Simulation summary

Crystal	Space group	Case	Method	Remark	Result	experiment
tetragonal Pt2Si (platinum silicide)	I4/mmm, no. 139	(2 1 3) slab	DFT (r2SCAN)	-	specific surface energy 1.52 J/m2	-
hexagonal Lu	P63/mmc, no. 194	-	DFT (PBEsol)	-	average DOS within approximately ±0.2 eV of the Fermi level 1.638 states/eV per atom; Fermi velocity averaged over the Fermi surface 3.048 10⁵ m/s; G_Hill 35.40 GPa; isotropic Young's modulus in the Voigt–Reuss–Hill (VRH) scheme 86.02 GPa; C11 99.35 GPa; C12 30.09 GPa	shear modulus = 27.1 GPa (hcp, 300 K), Young's modulus = 68 GPa (polycrystal, 298 K), C11 = 86.23 GPa (hcp, single crystal, 300 K), C12 = 32 GPa (hcp, single crystal, 300 K)
hexagonal KNaBe2Sb2 (potassium sodium beryllium antimonide)	P-6m2, no. 187	-	DFT (r2SCAN)	-	ρ_calc 3.49 g/cm³; ΔE vs. competing phases 30 meV per atom; E_coh 2.75 eV/atom	-
NaNbSe2	P63/mmc	-	optB86b-vdW	-	ρ_calc 5.60 g/cm³	-
orthorhombic RbTaO3 (rubidium tantalum oxide)	Amm2, no. 38	-	r²SCANh	-	net magnetization 0.00 μB/atom	-
ThNBr	P4/nmm	(001) surface	HSE06, with the vacuum from r²SCAN+rVV10	-	surface HSE06 ionisation potential (IP) 6.62 eV	-
orthorhombic As	Pmma, no. 51	-	DFT (r2SCAN)	-	V/N 24.4 Å³ per atom	As (R-3m): volume = 21.52 Å³/atom (299 K, diffraction)
In3AlN4	R3m	-1% biaxial strain in the (10-10) plane	r²SCAN+D3(BJ)	-	calculated lowest direct bandgap 0.477 eV	-
KCd2	P6/mmm	-	DFT (r2SCAN)	-	ρ_calc 4.43 g/cm³; N(E_F) 0.55 per eV per atom	-
monoclinic Bi5SbTe9	Cm, no. 8	two-dimensional (2D) nanosheet, thickness of 2 layers	PET-OMat-S+D3(BJ) (machine-learned potential)	-	cleaving energy 0.40 J/m2	-
hexagonal DyAlO3 (dysprosium aluminum oxide)	P63cm, no. 185	-	r²SCAN+rVV10	-	ρ_calc 6.82 g/cm³; ΔE vs. competing phases 122 meV per atom	DyAlO3 (perovskite, Pnma): density = 7.702 g/cm³ (from unit-cell volume)
tetragonal BCo5Si2	I4/mcm, no. 140	-	DFT (PBE)	-	V/N 10.1 Å³ per atom	-
hexagonal Zr2Nb3Al intermetallic	P63/mmc, no. 194	-	DFT (r2SCAN)	-	ρ_calc 6.89 g/cm³; E_coh 5.87 eV/atom; N(E_F) 1.314 per eV per atom	-
orthorhombic GeS	-	two-dimensional (2D) nanosheet, thickness of 5 layers	DFT (LDA)	doubtful	cleaving energy 0.47 J/m2	-
trigonal HLaPdTe	P3m1, no. 156	-	DFT (PBE)	-	ρ_calc 7.59 g/cm³; ΔE vs. competing phases -56 meV per atom; E_coh 4.15 eV/atom	-
CsCl-type RhZn	-	(2 1 1) slab	DFT (r2SCAN)	-	work function φ 4.60 eV	-